Calculated properties

r²SCAN+rVV10 gives ordered CdGa0.5Al0.5SbTe [Pm] a bulk modulus B0 of 48 GPa.
r²SCAN predicts that Fe5Mn24 [Fmm2] has a bulk modulus B0 of 72 GPa.
PET-OMat-S (machine-learned potential) gives Ru3V3NbTa2Ti3 [Cmm2] a bulk modulus B0 of 186 GPa.
PET-OMat-S (machine-learned potential) gives ordered Ta0.5Nb0.5N [Amm2] a bulk modulus B0 of 338 GPa.
GGA-PBEsol gives half-Heusler SnInLi [F-43m] a bulk modulus B0 of 40 GPa.
r²SCAN+rVV10 gives RbSb [P21/c] a bulk modulus B0 of 16 GPa.
r²SCAN gives cobalt monohydride [P63/mmc] a bulk modulus B0 of 221 GPa.
BEEF-vdW, Reuss's bound, as under hydrostatic pressure gives CsH2PO4 [P21/m] a bulk modulus B0 of 19 GPa.
r²SCAN gives AuAgBa4O6 [Cmcm] a bulk modulus B0 of 79 GPa.
r²SCAN gives Pd3Si [C2/m] a bulk modulus B0 of 163 GPa.
r²SCAN+U gives CoCuSrF7 [C2/c] a bulk modulus B0 of 60 GPa.
r²SCAN predicts that PtPo7O16 [C2] has a bulk modulus B0 of 66 GPa.
r²SCAN+U predicts that NiB4O7 [Cmcm] has a bulk modulus B0 of 236 GPa.
r²SCAN gives BiSnSr4 [P4/mmm] a bulk modulus B0 of 27 GPa.
In experiments on Lu3Al5O12 (Ia-3d), the bulk modulus is 189 GPa (single crystal, from single-crystal elastic constants). r²SCAN predicts that LuAG (lutetium aluminium garnet) has a bulk modulus B0 of 194 GPa.
r²SCAN predicts that BeCaB2O5 [P21/c] has a bulk modulus B0 of 70 GPa.